Simulation summary

Task: estimate the G0W0 with spin-orbit coupling result for NaAgF4 (I4/mcm).
Answer: theoretical energy gap 5.13 eV

Q: What does HSE06@PBE give for antifluorite Li2S (Fm-3m, cubic) (at 10 GPa)?
A: The theoretical energy gap is 4.17 eV.

Q: What does WC give for CrB-type NiB (-2.4% biaxial strain parallel to (100), zero out-of-plane strain)?
A: The theoretical energy gap is 0.00 eV.
Experimentally, unstrained NiB (Cmcm) has a band gap of 0 eV (metallic, no gap).

Task: estimate the HSE03 result for tetragonal B2NP (P-4m2, tetragonal).
Answer: theoretical energy gap 1.06 eV

Task: estimate the r²SCAN result for hexagonal NaHgPb (P-6m2, hexagonal).
Answer: theoretical energy gap 0.00 eV

Q: What does r²SCAN give for La2NbSiN5 (Cc)?
A: The theoretical energy gap is 1.12 eV.

Q: What does r²SCAN give for monoclinic LaTiNbO6 (Cm, monoclinic)?
A: The theoretical energy gap is 3.73 eV.

Task: estimate the GW (G0W0@LDA) result for rock-salt LiCl (Fm-3m) (+3.6% biaxial strain in the (001) plane).
Answer: theoretical energy gap 8.85 eV
Experimentally, unstrained LiCl (Fm-3m) has a band gap of 9.5 eV (approximate, exciton absorption not clearly separated, optical absorption).

Task: estimate the HSE06 result for cubic CsRbNi2F6 (Fm-3m, cubic).
Answer: theoretical energy gap 5.97 eV

Task: estimate the HSE06@PBE result for wurtzite AlN.
Answer: theoretical energy gap 5.55 eV
Measurements on AlN (P63mc) find a band gap of 6.2 eV (2H, direct).

Task: estimate the HSE06 result for monoclinic SnO2 (C2/m, monoclinic).
Answer: theoretical energy gap 3.15 eV
Experimentally, SnO2 (P42/mnm) has a band gap of 3.5 eV (approximate).

Q: What does r²SCAN give for orthorhombic Cs5GdO4 (Pbca, orthorhombic)?
A: The theoretical energy gap is 2.13 eV.

Q: What does HSE06 give for tetragonal CsMgHF2 (P4/mmm, tetragonal)?
A: The theoretical energy gap is 6.06 eV.

Q: What does HSE06@PBE give for beta-Si3N4?
A: The theoretical energy gap is 5.78 eV.
In the lab, Si3N4 (amorphous) shows a band gap of 5.0 eV (stoichiometric).

Task: estimate the r²SCAN result for monoclinic Na2Mn(SO4)F2 (P21/m, monoclinic).
Answer: theoretical energy gap 3.58 eV

Q: What does r2SCAN+rVV10 give for delafossite SmCuO2 (remark: 4f levels left out)?
A: The theoretical energy gap is 2.76 eV.

Task: estimate the GGA-PBE result for B2 YZn (Pm-3m, cubic) (+1% biaxial strain parallel to (001)).
Answer: theoretical energy gap 0.00 eV
In the lab, unstrained YZn (Pm-3m) shows a band gap of 0 eV (a metal, no gap).

Q: What does GGA-PBE give for RbGaSiO4 (P63)?
A: The theoretical energy gap is 3.89 eV.

Task: estimate the HSE06 result for BaMgI4 (I41/a).
Answer: theoretical energy gap 4.41 eV

Q: What does HSE06 give for In2Te3 (Cc)?
A: The theoretical energy gap is 1.35 eV.
In experiments on In2Te3 (α, F-43m), the band gap is 1.1 eV (298 K).

Q: What does HSE06 give for hexagonal LuAgHgF6 (P-6, hexagonal)?
A: The theoretical energy gap is 3.22 eV.

Q: What does GGA-PBEsol give for the (001) surface of MgNiTe4 (P21/c) (10.0 Å film)?
A: The theoretical energy gap is 0.00 eV.

Task: estimate the GGA-PBE result for monoclinic ordered HfS0.25Se1.75 (Cm, monoclinic) (-2.4% biaxial strain parallel to (100)).
Answer: theoretical energy gap 0.00 eV

Task: estimate the PBEsol0 result for antifluorite Rb2Te (Fm-3m).
Answer: theoretical energy gap 3.22 eV
As measured, Rb2Te (phase not stated) has a band gap of 3.3 eV.

Q: What does GW (G0W0@PBE) give for B3 AlAs (+1.6% biaxial strain parallel to (111))?
A: The theoretical energy gap is 1.90 eV.
Measurements on unstrained AlAs (F-43m) find a band gap of 2.16 eV (approximate).

Q: What does WC give for cubic Li2AuSn (F-43m, cubic) (at 4 GPa)?
A: The theoretical energy gap is 0.00 eV.

Q: What does GGA-PBEsol give for wurtzite GaN (-0.75% biaxial strain parallel to (0001))?
A: The theoretical energy gap is 1.92 eV.
In the lab, unstrained GaN (P63mc) shows a band gap of 3.4 eV (bulk).

Q: What does PBE+D4 give for tetragonal BaAl4 (I4/mmm, tetragonal)?
A: The theoretical energy gap is 0.00 eV.

Task: estimate the r2SCAN+D3 result for tetragonal Na3VO4 (I-42m, tetragonal).
Answer: theoretical energy gap 4.35 eV

Task: estimate the GW (G0W0@PBEsol) result for Nowotny–Juza LiZnP.
Answer: theoretical energy gap 1.77 eV
In the lab, LiZnP (F-43m) shows a band gap of 2.04 eV (optical measurement at room temperature).

Q: What does HSE06@PBE give for trigonal SrAlGeH (P3m1, trigonal) (+2% biaxial strain parallel to (0001))?
A: The theoretical energy gap is 0.97 eV.

Task: estimate the GGA-PBE result for Al2PN (P-4m2).
Answer: theoretical energy gap 0.00 eV